compound & method & cell volume V [Å³] \\
\hline
Cr2O3 (R-3c, hexagonal axes, Z = 6) & experiment & 289.8 \\
LiNiO2 (layered R-3m, R-3m, hexagonal axes, 12 atoms per cell, powder, hexagonal setting, XRD Rietveld refinement) & experiment & 101.9 \\